cuprite cuprous oxide, substitutional Mg impurity at the Cu site (Mg_Cu), doped with 25% magnesium by DFT-HSE06 -> computed largest energy gap near the Fermi level 1.149 eV, computed ε(lowest unoccupied) − ε(highest occupied) 0.000 eV [measured: undoped Cu2O (cuprite, Pn-3m): band gap 2.1 eV]
carbon dioxide in P3121, No. 152, substitutional B impurity at the C site (B_C), 1 out of 18 by DFT-HSE06 -> computed largest energy gap near the Fermi level 7.886 eV, computed ε(lowest unoccupied) − ε(highest occupied) 0.408 eV, net spin magnetization integrated over the cell 1 μB, maximum site-projected spin moment 0.216 μB
In3GaSe3S, isolated sheet by DFT (LDA) -> computed largest energy gap near the Fermi level 1.312 eV, computed ε(lowest unoccupied) − ε(highest occupied) 1.312 eV
Na2ZnS2 in Ibam, No. 72 by DFT-r2SCAN -> computed largest energy gap near the Fermi level 2.999 eV, computed ε(lowest unoccupied) − ε(highest occupied) 2.999 eV
K2MgH4 in I4/mmm, No. 139, with +3.6% equibiaxial strain applied parallel to (001) by PBE0 -> computed largest energy gap near the Fermi level 5.177 eV, computed ε(lowest unoccupied) − ε(highest occupied) 5.177 eV
GeSiO4 in I41md, No. 109, substitutional B impurity at the Ge site (B_Ge), 1 out of 6 by DFT (LDA) -> computed largest energy gap near the Fermi level 3.455 eV, computed ε(lowest unoccupied) − ε(highest occupied) 0.000 eV
ferroelectric LiTaO3 in R3c, Zr substituting for Ta, 1 in 8 by DFT (LDA) -> computed largest energy gap near the Fermi level 3.529 eV, computed ε(lowest unoccupied) − ε(highest occupied) 0.000 eV [measured: undoped LiTaO3 (R3c): band gap 4.7 eV]
Mg2Zn2S3Se in P3m1, No. 156, neutral Mg interstitial (Mg_i), 32-atom supercell by HSE06@PBE -> computed largest energy gap near the Fermi level 1.288 eV, computed ε(lowest unoccupied) − ε(highest occupied) 1.288 eV
MgSnO2 in Pm, No. 6, substitutional In impurity at the Mg site (In_Mg) (site 2 of 3), 1 out of 6 by PBE+D3(BJ) (remark: doubtful) -> computed largest energy gap near the Fermi level 0.634 eV
Ge7SeTe6 in R3, No. 146 by DFT-PBEsol -> computed largest energy gap near the Fermi level 0.397 eV, computed ε(lowest unoccupied) − ε(highest occupied) 0.397 eV
ilmenite-type LiAsO3 in R-3 by DFT-PBEsol -> computed largest energy gap near the Fermi level 3.774 eV, computed ε(lowest unoccupied) − ε(highest occupied) 3.774 eV
TiSnS3Se in P3m1, No. 156 by DFT-HSE06 -> computed largest energy gap near the Fermi level 0.608 eV, computed ε(lowest unoccupied) − ε(highest occupied) 0.608 eV
barium titanate in Pm, No. 6 by DFT-PBEsol -> computed largest energy gap near the Fermi level 1.823 eV, computed ε(lowest unoccupied) − ε(highest occupied) 1.823 eV [measured: BaTiO3 (perovskite, P4mm): band gap 3.3 eV (approximate)]
Hf3ZrO8 in Amm2, No. 38, neutral Zr interstitial (Zr_i), 24-atom supercell by DFT-PBE -> computed largest energy gap near the Fermi level 2.179 eV, computed ε(lowest unoccupied) − ε(highest occupied) 0.943 eV
CsCu2Br3 in Cmcm, No. 63, neutral antisite Cu on the Br sublattice (Cu_Br) (4-fold site), 24-atom supercell by DFT (LDA) -> computed largest energy gap near the Fermi level 2.049 eV, computed ε(lowest unoccupied) − ε(highest occupied) 2.049 eV [measured: undoped CsCu2Br3 (Cmcm): optical gap 3.89 eV (powder, photoluminescence excitation peak at room temperature)]
Ga2NbSbO8 in Cm, neutral O vacancy (site 8 of 8), 36-atom cell by HSE06@PBE -> computed largest energy gap near the Fermi level 2.501 eV, computed ε(lowest unoccupied) − ε(highest occupied) 1.793 eV